First-principles data

PET-OMAD-S (machine-learned potential) run on nickel monoboride in Pnma, orthorhombic finished: G_VRH = 110.8 GPa, Young's modulus (Voigt–Reuss–Hill average) = 292.4 GPa, ν_VRH = 0.320, polycrystalline longitudinal elastic wave velocity v_l = 7.548 km/s, isotropic aggregate V_S = 3.883 km/s, elastic Debye temperature θ_D = 651.2 K
PBE run on InAl2Sb3 in I-4m2, tetragonal finished: V/N = 32.0 Å3/atom
r2SCAN run on rock-salt LaS in Fm-3m, -2% biaxial strain in the (001) plane finished: density of states within about 0.2 eV of the Fermi energy = 0.534 states/eV per atom, average v_F = 7.361 10⁵ m/s, unscreened plasma energy averaged over polarisation directions = 5.975 eV, in-plane Drude plasma frequency = 6.058 eV, ħω_p,c = 5.804 eV, (ρλ)_avg over directions = 11.18 10⁻¹⁶ Ω m²
rev-vdW-DF2 run on GaAl2Bi3 in Imm2, orthorhombic, (010)-oriented surface, 20.2 Å thick layer (remark: doubtful: the gap is so narrow that the bands may be crossed or inverted) finished: theoretical energy band gap = 0.03 eV
LDA run on ordered Hg0.5Zn0.5Se in R3m, rhombohedral finished: theoretical energy band gap = 0.00 eV
r2SCAN run on Rb3MoN3 in Cmcm finished: E_f = -0.04 eV per atom
LDA run on NaLiTaNbO6 in R3, rhombohedral, periodic 1/1 multilayer finished: harmonic mean of the directional hole effective masses = 2.474 mₑ
PW91 run on wurtzite zinc sulfide, +1% uniaxial deformation along [0001] finished: minimum optical phonon frequency ω_min at the Γ point (imaginary modes negative) = 93.13 1/cm
HSE06 run on Cu2WTe4 in I-42m, tetragonal finished: theoretical energy band gap = 1.11 eV
r2SCAN+U run on Li3Mn2In3O8 in C222, orthorhombic finished: V/N = 10.9 Å3/atom
PBEsol run on beta-BaCu2S2, (001) plane strained biaxially by +3% finished: V/N = 18.9 Å3/atom [experiment: unstrained BaCu2S2 (Pnma): volume 19.67 Å³/atom (diffraction)]
PBEsol run on CuAu-ordered GaAlAs2 in P-4m2 finished: polycrystalline longitudinal elastic wave velocity v_l = 5.293 km/s, isotropic aggregate V_S = 3.028 km/s, elastic Debye temperature θ_D = 353.0 K
SevenNet-0+D3(BJ) (machine-learned potential) run on H3OF in Pnma, orthorhombic, nanosheet, thickness of 2 layers finished: cleavage energy = 0.23 J m-2
r2SCAN run on RhZn2 in I4/mmm, tetragonal finished: mass per unit volume = 9.61 g/cm³, cohesive energy = 3.17 eV per atom, total DOS at the Fermi energy = 0.244 per eV per atom
r2SCAN+U run on HoCrWO6 in Pna21, orthorhombic finished: mass per unit volume = 8.08 g/cm³, formation energy ΔE_cp relative to the most competing phases = -20 meV per atom
r2SCAN run on RbCl3 in I4/mcm finished: net spin moment = 0.00 μB per atom
HSEsol run on Li2CdSiS4 in Pna21, orthorhombic finished: E_f = -1.10 eV per atom
r2SCAN run on Cs2TlScI6 in Fm-3m, cubic finished: electron density-of-states effective mass = 12.024 mₑ, lightest principal electron mass = 5.234 mₑ, electron effective mass in the heaviest direction = 5.234 mₑ, energy separation to the next conduction band at the CBM = 0.25 eV, hole density-of-states effective mass = 3.51 mₑ, smallest principal effective mass of holes = 1.295 mₑ
GW (G₀W₀@r2SCAN) run on ordered GeTe0.5Se0.5 in Pmc21, orthorhombic, start: r²SCAN finished: theoretical energy band gap = 1.26 eV
r2SCAN run on lead nickelate in R3c, rhombohedral finished: modulus of rigidity = 67 GPa, tensile modulus = 174 GPa
r2SCAN run on LaNi2B3 in C2/m, monoclinic, non-spin-polarized finished: mass per unit volume = 6.57 g/cm³, cohesive energy = 5.77 eV per atom, total DOS at the Fermi energy = 0.438 per eV per atom
VASP (PBEsol with hybrid band edges) run on solid solution of 40% AlAs in GaAs, grown with anion share 0.42 at 550 °C and doped with 10^15.5 carbon atoms per cm³ (remark: an upper limit) finished: log10 of the compensating charge density in cm⁻³ = 12
r2SCAN+U run on MnSnO4 in P-421m, tetragonal finished: largest atomic magnetic moment = 2.61 Bohr magnetons, saturation magnetization = 0.00 T, E(lowest non-FM order) − E(FM) = -16 meV per magnetic atom
r2SCAN run on PdGeSe in Pca21, orthorhombic finished: mass per unit volume = 7.62 g/cm³, formation energy ΔE_cp relative to the most competing phases = 5 meV per atom, cohesive energy = 3.94 eV per atom, total DOS at the Fermi energy = 0.02 per eV per atom
r2SCAN run on Mg6SbP2 in Immm, orthorhombic finished: mass per unit volume = 2.66 g/cm³, formation energy ΔE_cp relative to the most competing phases = 304 meV per atom, cohesive energy = 2.47 eV per atom, total DOS at the Fermi energy = 0.34 per eV per atom
PBE+U run on Ba2NiSnO6 in Fm-3m, cubic finished: mass per unit volume = 6.46 g/cm³, total DOS at the Fermi energy = 0.60 per eV per atom
a calculation of Ce³⁺'s light (PBEsol ΔSCF and a learned potential's force constants) run on LuYO2I2 in P4mm, tetragonal finished: width of each of the two Ce³⁺ emission bands at room temperature = 160 meV
r2SCAN run on Zr8Rh3Ag in P4/mmm finished: E_f = -0.47 eV per atom
HSE06 run on PbPtBr6 in R-3, rhombohedral finished: theoretical energy band gap = 1.77 eV
r2SCAN+rVV10 run on NiCrI5 in Cm, monoclinic finished: largest atomic magnetic moment = 3.10 Bohr magnetons, saturation magnetization = 0.00 T, E(lowest non-FM order) − E(FM) = -17.7 meV per magnetic atom
PBEsol run on hexagonal diamond Si in P63/mmc, +2.4% uniaxial strain along [11-20] finished: minimum optical phonon frequency ω_min at the Γ point (imaginary modes negative) = 93.29 1/cm
r2SCAN+rVV10 run on vacancy-ordered double perovskite cesium hexabromopalladate(IV) finished: mass per unit volume = 4.80 g/cm³, cohesive energy = 2.85 eV per atom